Experimental results

formula	cell volume V (experimental)
CsCdBr3 (P63/mmc, Z = 2)	343.7 Å³, or 34.37 Å³ per atom
KCuC2 (P42/mmc, Z = 2, diffraction)	183.4 Å³, or 22.92 Å³ per atom
ZnTe (sphalerite, F-43m, Z = 4, 298 K)	227.2 Å³, or 28.40 Å³ per atom
ZrP2O7 (Pa-3, Z = 4)	560.5 Å³, or 14.01 Å³ per atom
VPPbO6 (Pnma, 108 atoms per cell, 293 K, diffraction)	1477 Å³, or 13.68 Å³ per atom
Ag3BO3 (R-3c, hexagonal axes, Z = 12, diffraction)	1142 Å³, or 13.59 Å³ per atom
TaO2 (rutile, P42/mnm, Z = 2)	67.88 Å³, or 11.31 Å³ per atom
KMnH2C3S3N3O (Pbca, 112 atoms per cell, diffraction)	1926 Å³, or 17.20 Å³ per atom
HfCuSiAs (P4/nmm, Z = 2)	126.8 Å³, or 15.85 Å³ per atom
K2Mo4O13 (P-1, Z = 2, diffraction)	560.6 Å³, or 14.75 Å³ per atom
Cu2ZnSnS4 (I-42m, Z = 2, single crystal, single-crystal diffraction)	320.6 Å³, or 20.03 Å³ per atom
ZrSe2 (C6, P-3m1, Z = 1, 298 K, Zr-rich Zr1+xSe2)	75.3 Å³, or 25.10 Å³ per atom
CsSnBr3 (Pm-3m, 5 atoms per cell, powder X-ray diffraction)	195.3 Å³, or 39.07 Å³ per atom
C4H4N2O (P-1, 44 atoms per cell, 295 K, diffraction)	407.7 Å³, or 9.27 Å³ per atom
ThSb (Fm-3m, 8 atoms per cell, X-ray diffraction)	252.2 Å³, or 31.52 Å³ per atom
Ba3YIr2O9 (P63/mmc, Z = 2, diffraction)	438.7 Å³, or 14.62 Å³ per atom
CsMnI3 (P63/mmc, 10 atoms per cell, single crystal, X-ray diffraction)	402.7 Å³, or 40.27 Å³ per atom
MnCo2O4 (spinel, Fd-3m, Z = 8)	565.2 Å³, or 10.09 Å³ per atom
TmCo2Ge2 (I4/mmm, Z = 2, powder X-ray diffraction)	155.4 Å³, or 15.54 Å³ per atom
Zr2P2O9 (Cmce, 52 atoms per cell, diffraction)	679.2 Å³, or 13.06 Å³ per atom
Na2PSe3 (Cmce, 48 atoms per cell)	1270 Å³, or 26.46 Å³ per atom
Ti (β (bcc), Im-3m, 2 atoms per cell, high-temperature phase)	35.94 Å³, or 17.97 Å³ per atom
Co2CrIn (Fm-3m, Z = 4, 298 K)	222.5 Å³, or 13.91 Å³ per atom
DyAs (Fm-3m, 8 atoms per cell, diffraction)	193.1 Å³, or 24.14 Å³ per atom